Simulation summary

DFT-r2SCAN predicts that cubic Ba2 Ge1 in Fm3̄m has a heat of formation of -0.60 eV/atom.

r²SCAN0 gives monoclinic Ba3 Se9 Ta2 in P2₁/c a calculated direct band gap of 2.80 eV. Measurements on Ba3 Se9 Ta2 (P21/c) find a band gap of 1.6 eV (monoclinic Ba3TM2Se9 type, powder, 298 K, UV-vis diffuse reflectance).

DFT-PBEsol predicts that hexagonal Co1 In8 in P6̄2m (+0.75% (0001) biaxial strain) (remark: doubtful) has an E_strain of 0.569 meV per atom.

r²SCAN + SOC predicts that rhombohedral F15 V1 Zr3 in R3̄c has a spin-only magnetisation of 0.10 T.

rVV10 gives a sheet of HfTe5 in Cm (2 layers) an energy of cleavage of 0.38 J/m2.

DFT-r2SCAN gives monoclinic As5 Ge1 Li11 in Cm a DOS(EF) of 0.020 per eV per atom.

DFT-r2SCAN gives cubic Pt1 Sr2 in Fm3̄m a mean interband ε″ (800–2500 nm) of 27.

DFT-r2SCAN gives tetragonal O25 P1 V9 in I4̄ an electron effective mass of 1.80 mₑ.

DFT-r2SCAN gives tetragonal Ag1 Al1 Au2 Te4 in I4̄2m a unit-cell parameter a of 6.216 angstrom and a c-axis lattice parameter of 12.54 angstrom.

PET-OMAD-S (machine-learned potential) gives trigonal Ag1 Ga3 La2 in P3m1 a G_VRH of 29.12 GPa, a modulus of elasticity (Hill average) of 75.59 GPa, a single-crystal elastic constant C11 of 112.3 GPa, a single-crystal elastic constant C12 of 57.00 GPa, a single-crystal elastic constant C13 of 45.10 GPa and a single-crystal elastic constant C33 of 67.52 GPa.

rVV10 predicts that orthorhombic CH₃SiNO in Pnma (in the CH₃GeNO lattice) has a calculated smallest direct gap of 5.491 eV.

r²SCAN+rVV10 gives cubic Ca3 I3 P1 in I4₁32 an upper limit of the phonon spectrum of 304 cm-1, a highest zone-center longitudinal optical phonon frequency of 304 cm-1, a mean vibrational frequency of 137 cm-1, a TD derived from the average phonon frequency of 263 K, a largest phonon band gap of 12 cm-1 and a ZPE of 25.5 meV per atom.

DFT-r2SCAN predicts that orthorhombic Na3 O8 Sr1 in Fmmm has a zz component of the Sr electric-field-gradient tensor in its principal axis system of 4.58 ×10²¹ V/m², a strontium electric field gradient (EFG) asymmetry parameter of 0.61, a Sr NQCC (absolute value) of 33.8 MHz and a highest Sr NQR frequency of 5.45 MHz.

r²SCAN+rVV10 predicts that monoclinic Ni1 Pt1 S4 in C2/m has an average Bader volume of Ni of 9.4 Å³, an average Bader volume of Pt of 15.7 Å³ and an average Bader volume of S of 19.6 Å³.

DFT-r2SCAN predicts that monoclinic Cu2 O10 P2 Pu1 in C2/m has a single-crystal elastic constant C11 of 109 GPa, a single-crystal elastic constant C12 of 84.1 GPa, a single-crystal elastic constant C13 of 48.4 GPa, a single-crystal elastic constant C22 of 196 GPa, a single-crystal elastic constant C23 of 53.8 GPa and a single-crystal elastic constant C33 of 173 GPa.

r²SCAN+SOC gives rhombohedral C2 Ge1 Pb5 in R3m a D(E) averaged from about 0.2 eV below to about 0.2 eV above EF of 0.301 states/eV per atom.

DFT-r2SCAN gives monoclinic C3 Cu3 Mn4 Sc2 in C2/c a worst-axis ρ0λ of 64.2 ×10⁻¹⁶ Ω m².

DFT-r2SCAN gives trigonal Cd3 Hg1 Te6 Zn2 in P3m1 a heat of formation of -0.48 eV/atom.

HSE06 with r²SCAN's spin-orbit shift gives monolayer PtTe₂ stacked on monolayer ZnPS₃ a calculated Eg(bottom layer) of 3.430 eV and a calculated Eg(top layer) of 0.646 eV.

HSE06 + SOC predicts that electrons in ZrMoO5 in C2/c has a Seebeck coefficient (1e+18 cm⁻³ doping, 300 K) of -529 uV/K, a Seebeck coefficient (1e+19 cm⁻³ doping, 300 K) of -333 uV/K, a Seebeck coefficient (1e+20 cm⁻³ doping, 300 K) of -156 uV/K and a Seebeck coefficient (1e+21 cm⁻³ doping, 300 K) of -60 uV/K.

DFT-r2SCAN predicts that orthorhombic Ba1 Ir2 Si2 in Fddd has an ε2 at 3 eV excluding the intraband (Drude) term of 9.3 and an ε2 at 5 eV excluding the intraband (Drude) term of 7.0.

G0W0 with spin-orbit coupling predicts that tetragonal Mg2 P4 Si1 Sn1 in I4̄ has a calculated electronic band gap of 2.54 eV.

r²SCAN with HSE06 band edges predicts that N on O's site in BaZn3V2O8(OH)2 in R-3m (site 6c at 0 0 0.21) (remark: By its imaginary polar vibration the perfect crystal would distort at 0 K, and these numbers are for the undistorted form) has a ZPL position for electron capture by a center of charge 0 of 2.96 eV, a relaxation energy for electron capture in charge state 0 of 0.80 eV, a mean energy of the phonons coupled to electron capture by a center of charge 0 of 67 meV, a S (Huang–Rhys, lower bound) for e⁻ capture at q = 0 of 11.9 and a peak emission energy Eem for electron capture at charge 0 (if radiative) of 2.16 eV.

DFT-r2SCAN predicts that tetragonal Ca1 Pd4 Y3 in P4/mmm has a zz component of the Ca electric-field-gradient tensor in its principal axis system of -0.03 ×10²¹ V/m².